1. Ta-Re compound Ta₂Re in #139: PBE E_f -0.34 eV atom⁻¹
2. Mo-Ru-Co compound MoRuCo₂ in #123, keeping the TaRuCo₂ lattice: PBEsol direction-averaged resistivity scaling figure of merit (ρ0λ) 8.481 10⁻¹⁶ Ω m², basal-plane resistivity scaling figure of merit (ρ0λ) 9.757 10⁻¹⁶ Ω m², out-of-plane (c-axis) ρλ product 6.722 10⁻¹⁶ Ω m²
3. zinc blende BAs, (001) plane strained biaxially by -3%: PBE+D3(BJ) electron effective mass 0.29 m_0
4. gadolinium molybdenum oxide (Gd₅Mo₂O₁₂) in #12: r2SCAN maximum local magnetic moment 6.86 μ_B, μ0M 0.27 T, FM stabilisation energy against the most favourable competing order -8 meV per magnetic atom
5. AsSI in Pna21: r2SCAN+rVV10 with independent particles and r2SCAN+rVV10's gap, at long wavelengths Δn(ω→0) in the IPA 0.454, independent-particle refractive index in the long-wavelength limit 2.88
6. matlockite-type BiOCl: r2SCAN+D3 magnetic moment per atom 0.00 μB/atom
7. sphalerite-type CdTe, (001) plane strained biaxially by +1%: PBEsol ρ 5.765 g/cm^3, avg. NN distance rNN 2.821 Å, shortest center-to-vertex distance in the Te coordination polyhedron 2.821 Å, distance from tellurium to the furthest atom in its first coordination sphere 2.821 Å, ε⊥ (normal to the (001) plane) -1.358 %; vs experimental value: unstrained CdTe (cubic, F-43m): density = 5.85 g/cm³
8. sodium manganese hydride (NaMnH₃) in #166: r2SCAN magnetic moment per atom 0.00 μB/atom
9. W in #229, (111) plane strained biaxially by -1%: r2SCAN N(E) within ~0.2 eV of EF 0.395 states/eV per atom, mean magnitude of the group velocity on the Fermi surface 8.600 10⁵ m/s, directionally averaged bare plasma frequency 7.586 eV, ab-plane unscreened plasma frequency 7.599 eV, ħω_p,c 7.560 eV, direction-averaged resistivity scaling figure of merit (ρ0λ) 8.808 10⁻¹⁶ Ω m²; vs experimental value: W (Im-3m): product of resistivity and mean free path = 10.1 10⁻¹⁶ Ω m² (film, by Fuchs' model, Fuchs-Sondheimer fit of resistivity against thickness); unstrained W (Im-3m): plasma energy = 6.2 eV (295 K, Drude fit), plasma energy = 6.4 eV, plasma energy = 6.41 eV (Drude fit by eye to infrared optical constants)
10. C6 O18 Pb5 Sn1 in #8: r2SCAN atomic volume 13.2 Å^3/atom
11. Pb2 S1 Se1, 2D form, +0.5% in-plane biaxial strain: LDA (VWN) (remark: doubtful) electron effective mass 0.13 m_0
12. Mg-Pd-Pt compound Mg₂PdPt in #123: r2SCAN magnetic moment per atom 0.00 μB/atom
13. B1 Cu1 S3 Zn1 in #20: HSE06 theoretical direct gap Eg^dir 3.40 eV
14. pyrochlore PbTiO₃: r2SCAN magnetic moment per atom 0.00 μB/atom
15. gadolinium copper cobalt oxide (Gd₂CuCoO₆) in #148: r2SCAN+U atomic volume 10.7 Å^3/atom
16. S1 Se1 Sn1 in #156, 2D form, 1 monolayer: PBE+D3(BJ) cleavage energy 0.34 J/m^2
17. Cs3Mg2F7 in I4/mmm: PBEsol, harmonic lowest zone-centre optic phonon wavenumber calculated with PBEsol (negative when imaginary) 50 cm⁻¹, ω_max(Γ) (PBEsol, no NAC) 465 cm⁻¹, min ωph(q) over cell-doubling q (PBEsol, < 0 if imaginary) 18 cm⁻¹, PBEsol minimum phonon frequency ω_min (negative if imaginary, otherwise set to 0) 0 cm⁻¹, maximum phonon frequency (PBEsol) 474 cm⁻¹, PBEsol mean phonon frequency ⟨ω⟩ 207 cm⁻¹
18. B1 C2 La2 in #139: PBE atomic volume 17.4 Å^3/atom
19. La1 P1 Te1 in #11: r2SCAN atomic volume 28.6 Å^3/atom
20. Cl4 N2 Tc1 in #87: r2SCAN+rVV10 atomic volume 21.5 Å^3/atom
21. Th-Al compound Th₂Al in #140, (101) facet: PBE electron work function 3.20 eV
22. 3C-SiC in F-43m, -3% uniaxial strain along [001], other dimensions held: PBE (remark: doubtful: the result may have an error that comes from the set-up or the analysis) electron effective mass 0.30 m_0; vs experimental value: unstrained SiC (zincblende, F-43m): electron mass = 0.31 m_e
23. Cl1 F3 H3 K1 in #146: HSE06 theoretical direct gap Eg^dir 7.29 eV
24. InSeBr in R3m: HSE06 theoretical direct gap Eg^dir 2.55 eV
25. W-Ru-Al compound W₂RuAl₅ in #123: PET-MAD-S 1.6 (machine-learned potential) atomic volume 14.8 Å^3/atom
26. ThRuAl2 in Cmcm: PBE E_f -0.59 eV atom⁻¹
27. Cu-Ga-Al compound Cu₆GaAl in #123, (112) facet: RPBE DFT (RPBE) adsorption energy for H* -0.13 eV, adsorption energy of CH₃ calculated with the RPBE functional 1.11 eV, H adsorption energy minus CH₃ adsorption energy (RPBE) -1.24 eV
28. zinc blende GaP: PBEsol electron effective mass 0.31 m_0; vs experimental value: electron mass = 0.25 m_e (n-type, cyclotron mass, B along [100], pulsed-field cyclotron resonance)
29. Sr5Cu2F12 in C222: r2SCAN+rVV10 E_f -3.58 eV atom⁻¹
30. cesium tin telluride (Cs₄SnTe₃) in #160: r2SCAN+rVV10 ρ 3.77 g/cm^3, atomisation energy per atom 2.74 eV atom⁻¹
31. strontium manganese ruthenium oxide (Sr₂MnRuO₆) in #124: a test of r2SCAN's magnetic order (no splitting calculated) mean altermagnetic spin-splitting energy calculated with the HSE06 hybrid functional 0.000 eV
32. Ba3 Ca1 S3 Te2 in #193: r2SCAN ρ 4.71 g/cm^3, signed distance to the hull of all other phases (positive above) 83 meV per atom, atomisation energy per atom 4.42 eV atom⁻¹, Fermi-level density of states 0.19 per eV per atom